Simulation summary

DFT-r2SCAN predicts that a (112)-oriented surface of GdAg2Si2 (space group No. 139) (outermost layer Si, subsurface GdAg2) has a scalar surface stress ½ Tr f (positive if tensile) of 1.2 N/m.

r2SCAN+U+rVV10 gives RbPbMnBr5 (space group C2/c) a ΔE_f of -1.3 eV per atom.

DFT-r2SCAN gives ordered Ga1.5Al0.5O3 (space group No. 2) (at a temperature of 300 K) a lattice thermal conductivity of 16 W m⁻¹ K⁻¹, a lattice contribution to thermal conductivity in the isotopically pure limit of 16 W m⁻¹ K⁻¹, a phonon thermal conductivity κ_ph in grains of size 100 nm of 8.0 W m⁻¹ K⁻¹, a thermal diffusivity α (lattice only) of 5.5 mm²/s, a constant-volume volumetric heat capacity ρc_v of 2.89 MJ/(m³ K) and an anharmonic phonon line width in % of frequency (heat-capacity-weighted average) of 1.1.

DFT-r2SCAN gives Pd4PtCu5 (space group No. 123) a mean Bader charge on palladium atoms of -0.25 e, a mean Bader charge on platinum atoms of -0.44 e and a mean Bader charge on copper atoms of 0.29 e.

r2SCAN+rVV10 gives C22H23ClN2O3 (space group P1) a compression modulus of 12 GPa.

DFT-r2SCAN predicts that Zr2Ni3IrSi4 (space group No. 115) has a cell volume per atom of 14 A^3/atom.

r2SCAN+rVV10 predicts that rock-salt InTe has a cell volume per atom of 30 A^3/atom. In experiments on it, the volume is 29.22 Å³/atom (diffraction).

DFT-r2SCAN predicts that CsXeF7 (space group No. 198) (remark: signs depend on the cell's orientation) has an electro-optic coefficient r41 of -1.30 pm/V.